Within r2SCAN, tetragonal Ba2In7Ge (P-4m2, #115) is found to have a cell volume per atom of 29.7 Å3/atom.
Ca4ScHf3As8 (R-3m) was studied in r2SCAN, where its cell volume per atom equals 22.9 Å3/atom.
trigonal Sc2Mg14N3 (P-3m1, #164) was studied in PBEsol, where its cell volume per atom equals 18.9 Å3/atom.
Within rev-vdW-DF2, monoclinic HgN3 (P2_1/c, #14) (under an applied pressure of 0.5 GPa) is found to have a cell volume per atom of 16.1 Å3/atom.
Within PBEsol, tetragonal Rh4IrAl5 (P4/mmm, #123) is found to have a cell volume per atom of 13.2 Å3/atom.
Within r2SCAN, hexagonal Sc4GaAlN2 (P-6m2, #187) is found to have a cell volume per atom of 15.9 Å3/atom.
Within PBEsol, LuTa2Ru3 (P4/mmm) is found to have a cell volume per atom of 16.2 Å3/atom.
Mg2CdZnS4 (Cm) was studied in PBEsol, where its cell volume per atom equals 22.1 Å3/atom.
Within HSE12s, rhombohedral CdHg4SeTe4 (R3m, #160) (+3% equibiaxial strain in (11-20)) is found to have a cell volume per atom of 35.3 Å3/atom.
Within r2SCAN, monoclinic Lu6In3PN2 (C2/m, #12) is found to have a cell volume per atom of 20.8 Å3/atom.
Within r2SCAN, RbTl2F8 (C2/m) is found to have a cell volume per atom of 14.6 Å3/atom.
Within r2SCAN+D3(BJ), tetragonal Sn4Ta4TeSe3 (I4mm, #107) (+2% equibiaxial strain in (001)) is found to have a cell volume per atom of 23.8 Å3/atom.
monoclinic Zn3Al2Te6 (C2, #5) was studied in r2SCAN+rVV10, where its cell volume per atom equals 29.6 Å3/atom.
Within r2SCAN, rhombohedral SrPbCl6 (R-3, #148) is found to have a cell volume per atom of 31.1 Å3/atom.
Within r2SCAN, orthorhombic AgZn14Ga (Amm2, #38) is found to have a cell volume per atom of 14.9 Å3/atom.
Within revPBE, tetragonal ErPO4 (I4_1/amd, #141) is found to have a cell volume per atom of 12.3 Å3/atom. Experimentally, ErPO4 (I41/amd) has a volume of 11.73 Å³/atom (diffraction).